When Os<sub>2</sub>VAl (space group Fm-3m, No. 225) is calculated with PBEsol, harmonic, the ω<sub>upper</sub>/ω<sub>lower</sub> for the first phonon band gap (PBEsol, 1 if none) is 1.05, the phonon zero-point energy (ZPE) with the PBEsol functional is 40.8 meV/atom, the vibrational contribution to the entropy at T = 298 K from DFT-PBEsol is 109.2 J/(mol K) and the harmonic lattice specific heat at 298 K computed with the PBEsol functional is 89.6 J/(mol K).
We ran GGA-PBEsol on CsCl-type RhIn (space group Pm-3m) and found that its mean coefficient of linear thermal expansion at T = 300 K is 11.24 10⁻⁶/K, its Grüneisen γ(300 K) is 2.369, its constant-pressure heat capacity (Cp) at 300 K is 49.82 J/(mol K) and its S at 298.15 K is 74.40 J/(mol K).
We ran GGA-PBE on B2 IrAl (space group Pm-3m) (at 10 GPa) and found that its mean coefficient of linear thermal expansion at T = 300 K is 6.756 10⁻⁶/K, its Grüneisen γ(300 K) is 1.987, its constant-pressure heat capacity (Cp) at 300 K is 45.02 J/(mol K) and its S at 298.15 K is 53.18 J/(mol K).
When Rb<sub>3</sub>Lu<sub>3</sub>Te<sub>2</sub>S<sub>4</sub> (space group P-3m1, No. 164) is calculated with PBEsol, quasi-harmonic to first order, at constant pressure, the constant-pressure heat capacity at 300 K calculated with PBEsol is 293 J/(mol K).
When GdMgOsH<sub>6</sub> (space group F-43m, No. 216) (element: H) is calculated with a learned potential, harmonic, at constant volume, on a structure that the potential relaxed and DFT didn't, the MLIP harmonic C<sub>V</sub>(298 K) is 114.3 J/(mol K).
When DyLa3C8 (space group P4/mmm) is calculated with PBEsol, quasi-harmonic to first order, at constant pressure, with the electrons' part, if any, the constant-pressure heat capacity at 300 K calculated with PBEsol is 239 J/(mol K).
When sodium indate (NaInO2) (space group R-3m, No. 166) is calculated with LDA, the frequency of the lowest Γ-point optical mode (negative values denote imaginary frequencies) is 156.9 cm^-1, the mean coefficient of linear thermal expansion at T = 300 K is 13.05 10⁻⁶/K, the α<sub>⊥c</sub>(300 K) is 9.432 10⁻⁶/K, the linear thermal expansion coefficient parallel to the c axis at 300 K is 20.29 10⁻⁶/K, the Grüneisen γ(300 K) is 1.440 and the constant-pressure heat capacity (Cp) at 300 K is 84.36 J/(mol K).
As measured, Cs2PdC2 (P-3m1) has a volume of 29.02 Å³/atom (diffraction). We ran PET-OMAD, anharmonic (SCPH), at 300 K (on a structure that the potential relaxed and DFT didn't) on Cs<sub>2</sub>PdC<sub>2</sub> (space group P-3m1, No. 164) (temperature: 300) and found that its equilibrium volume at 300 K (SCPH, MLIP) is 28.83 Å^3/atom and its vibrational entropy at 300 K by SCPH in a learned potential is 198.0 J/(mol K).
Measurements on ZnS (F-43m) find a linear thermal expansion coefficient of 6.6 10⁻⁶/K (zinc blende, 298 K), a Grüneisen parameter of -0.14 (zincblende, low-temperature limit, from thermal expansion), a heat capacity of 43.8 J/(mol K) (sphalerite, 273 K) and a standard entropy of 58 J/(mol K) (cubic (α)). When sphalerite (zinc sulfide) (ZnS) is calculated with PET-OMAD-S (machine-learned potential), the mean coefficient of linear thermal expansion at T = 300 K is 6.287 10⁻⁶/K, the Grüneisen γ(300 K) is 0.736, the constant-pressure heat capacity (Cp) at 300 K is 45.22 J/(mol K) and the S at 298.15 K is 58.80 J/(mol K).
When SrSn<sub>4</sub>Te<sub>5</sub> (space group I4/m, No. 87) (temperature: 600) is calculated with PET-OMAD, anharmonic (SCPH), on a structure that the potential relaxed and DFT didn't, the vibrational free energy F<sub>vib</sub> at T = 600 K (SCPH, ML potential) is -264.6 meV/atom, the vibrational entropy at 600 K by SCPH in a learned potential is 674 J/(mol K) and the lowest temperature of dynamical stability from SCPH with an MLIP is 0.0 K.
We ran self-consistent phonons (a learned potential corrected by PBEsol, on DFT's structure as the potential relaxed it when warm) on RbScSi (space group P4/nmm, No. 129) (temperature: 300) and found that its phonon entropy S<sub>ph</sub> (300 K, SCPH, PBEsol-corrected machine-learning force field) is 112.5 J/(mol K) and its temperature above which SCPH gives no imaginary phonon modes (PBEsol-corrected potential) is 0.0 K.
When Hf<sub>2</sub>CoCuSn<sub>2</sub> (space group I-42d, No. 122) (element: Sn) is calculated with r²SCAN, harmonic, at constant volume, the r²SCAN-calculated harmonic lattice heat capacity C<sub>v</sub> at 298 K is 141.6 J/(mol K).
When SnCaN2 (space group Pna21) is calculated with a learned potential, quasi-harmonic to first order, at constant pressure, on a structure that the potential relaxed and DFT didn't, the molar heat capacity C<sub>p</sub> at 300 K using a machine-learning force field is 77.6 J/(mol K).
We ran a learned potential, harmonic, on a structure that the potential relaxed and DFT didn't on GaSi<sub>2</sub>P (space group R3m, No. 160) and found that its edge ratio ν<sub>high</sub>/ν<sub>low</sub> of the lowest-lying vibrational band gap predicted by an ML potential (1 for a gapless spectrum) is 1.03, its zero-point vibrational energy (ZPVE) from a machine-learning interatomic potential is 55.6 meV/atom and its harmonic lattice entropy at 298 K from ML force field phonons is 87.6 J/(mol K).
We ran a learned potential, harmonic, on a structure that the potential relaxed and DFT didn't on CaCu<sub>4</sub>Sn<sub>2</sub> (space group I4/mcm, No. 140) (element: Ca) and found that its edge ratio ν<sub>high</sub>/ν<sub>low</sub> of the lowest-lying vibrational band gap predicted by an ML potential (1 for a gapless spectrum) is 1, its zero-point vibrational energy (ZPVE) from a machine-learning interatomic potential is 25.4 meV/atom, its harmonic lattice entropy at 298 K from ML force field phonons is 266.0 J/(mol K), its Ca-projected average phonon frequency ⟨ω⟩ (ML potential) is 143 cm^-1 and its MLIP-predicted per-axis RMS thermal displacement of Ca atoms at 298 K is 0.114 Å.
We ran GGA-PBEsol on Na<sub>4</sub>IBr<sub>3</sub> (space group Pm-3m, No. 221) and found that its average high-frequency dielectric constant is 3.066, its mean coefficient of linear thermal expansion at T = 300 K is 43.46 10⁻⁶/K, its Grüneisen γ(300 K) is 1.800, its constant-pressure heat capacity (Cp) at 300 K is 208.64 J/(mol K), its S at 298.15 K is 364.96 J/(mol K) and its directionally averaged long-wavelength refractive index is 1.751.